crystal & space group & system & method & remark & result & experiment \\
\hline
LiAlSi2O6 & Ibam & - & r²SCAN & - & mass density 2.43 g/cm3; cohesive energy E_c 6.18 eV atom⁻¹ & LiAlSi2O6 (spodumene, C2/c): density 3.188 g/cm³ (298 K, X-ray) \\
Ca2ZnN2 & I4/mmm, no. 139 & +1.6% (001) biaxial strain & PBEsol & - & lattice strain perpendicular to the (001) planes -0.558 % & - \\
PdPb & Pm-3m, no. 221 & - & r²SCAN & - & mass density 12.66 g/cm3; cohesive energy E_c 3.62 eV atom⁻¹; density of states at the Fermi energy 0.43 per eV per atom & - \\
SrMo2O7 & Ibam & - & r²SCAN & - & magnetization M 0.00 μB per atom & - \\
Sc4Ru7As6 & Im-3m & - & r²SCAN & - & mass density 8.35 g/cm3; energy above the lowest-energy combination of other phases -30 meV/atom; cohesive energy E_c 5.42 eV atom⁻¹; density of states at the Fermi energy 0.57 per eV per atom & - \\
Yb3AlN & Pm-3m, no. 221 & - & r²SCAN & - & formation energy -0.85 eV atom⁻¹ & - \\
VCO3 & R-3c, no. 167 & - & r²SCAN & - & mass density 3.80 g/cm3; energy above the lowest-energy combination of other phases 138 meV/atom; cohesive energy E_c 6.02 eV atom⁻¹ & - \\
CsTlCl4 & I41/a & - & r2SCAN+rVV10 & - & mass density 3.78 g/cm3; energy above the lowest-energy combination of other phases 49 meV/atom; cohesive energy E_c 2.84 eV atom⁻¹ & - \\
Y4Sn3 & I-43d & - & PBE & - & mass density 5.87 g/cm3; energy above the lowest-energy combination of other phases 11 meV/atom; cohesive energy E_c 4.53 eV atom⁻¹; density of states at the Fermi energy 0.15 per eV per atom & - \\
w-AlN & - & +1% (0001) biaxial strain & PBEsol+D3(BJ) & - & calculated band-gap energy 3.97 eV & unstrained AlN (adamantine, P63mc): band gap 6.2 eV (300 K) \\
Li2GeWN4 & Pmn21, no. 31 & - & r²SCAN & - & average volume per atom 11.7 A^3/atom & - \\
L12 NbRu3 & - & - & PBE & - & calculated band-gap energy 0.00 eV & NbRu3 (phase not stated): band gap 0 eV (a metal, no gap) \\
CaTa2O6 & P-31m, no. 162 & - & PBE & - & magnetization M 0.00 μB per atom & - \\
BaMg5Sb4 & Pmmn, no. 59 & - & r2SCAN+rVV10 & - & mass density 4.15 g/cm3; energy above the lowest-energy combination of other phases 30 meV/atom; cohesive energy E_c 2.94 eV atom⁻¹ & - \\
IrTeCl & P3m1, no. 156 & - & r²SCAN & - & average volume per atom 25.4 A^3/atom & - \\
MgHfF6 & R-3, no. 148 & - & r²SCAN & without LO-TO splitting & highest optical phonon frequency at Γ 660 cm-1 & - \\
Ba2CaMoO6 & Fm-3m & - & PBE & - & average volume per atom 15.1 A^3/atom & volume 14.71 Å³/atom (diffraction) \\
Li3Mg2Ga3O8 & R-3m, no. 166 & - & HSE06 & - & calculated band-gap energy 5.96 eV & - \\
L12 ScAl3 & - & at p = 10 GPa & PBE+D2 & - & calculated band-gap energy 0.00 eV & - \\
cubic InP & F-43m, no. 216 & at p = 2 GPa & PBEsol & - & hole effective mass m_h* harmonically averaged over directions 0.131 m₀ & InP (F-43m) at ambient pressure: hole mass 0.56 m_e (300 K) \\
bcc W & - & (001) in-plane biaxial strain of -3%, no out-of-plane cell relaxation & PBEsol & - & electronic density of states near the Fermi level (within about 0.2 eV) 0.458 states/eV per atom; mean carrier speed at the Fermi energy 8.811 10⁵ m/s; unscreened plasma energy averaged over polarisation directions 8.566 eV; ħω_p,ab 8.637 eV; c-axis Drude plasma frequency 8.423 eV; orientation-averaged ρλ product 6.878 10⁻¹⁶ Ω m² & W (Im-3m): product of resistivity and mean free path 10.1 10⁻¹⁶ Ω m² (film, by Fuchs' model, Fuchs-Sondheimer fit of resistivity against thickness); unstrained W (Im-3m): plasma energy 6.4 eV, plasma energy 6.41 eV (Drude fit by eye to infrared optical constants) \\
RbSrCl3 & R-3, no. 148 & - & r2SCAN, of the electrons alone & - & refractive index anisotropy (Δn) 0.012; refractive index n 1.521 & - \\
HfNbSi & P3m1, no. 156 & - & PBEsol & - & formation energy -0.17 eV atom⁻¹ & - \\
half-Heusler HfPdSn & F-43m, no. 216 & - & PBEsol & - & formation energy -0.75 eV atom⁻¹ & - \\
Cr3SiN & Cmcm & - & r²SCAN & - & average volume per atom 11.2 A^3/atom & - \\
SrAu3Ge & P4mm, no. 99 & - & PBE & - & formation energy -0.51 eV atom⁻¹ & - \\
SiH & Pnma, no. 62 & - & r²SCAN & - & magnetization M 0.00 μB per atom & - \\
CsBr2Cl & Pmma & - & r2SCAN+rVV10 & - & mass density 3.19 g/cm3; energy above the lowest-energy combination of other phases 69 meV/atom; cohesive energy E_c 2.42 eV atom⁻¹ & - \\
AuIn2 & Fm-3m & -1% biaxial strain in the (001) plane & CHGNet 0.3.0 (machine-learned potential) & - & energy relative to the unstrained structure 0.444 meV/atom; mean in-plane stress (negative in compression) -0.235 GPa & - \\
KLi6MoO6 & R-3m, no. 166 & - & r²SCAN & the magnetic order is undecided & magnetization M 0.07 μB per atom & - \\
K2Se3 & P21212, no. 18 & start: r²SCAN & G₀W₀@r2SCAN & - & smallest direct quasiparticle gap from G0W0 on top of r2SCAN 2.57 eV; G₀W₀/r²SCAN gap difference E_g(direct) − E_g(fundamental) 0.03 eV & - \\
KBaLaI6 & Fdd2 & - & r²SCAN & - & mass density 3.46 g/cm3; energy above the lowest-energy combination of other phases 45 meV/atom; cohesive energy E_c 3.43 eV atom⁻¹ & - \\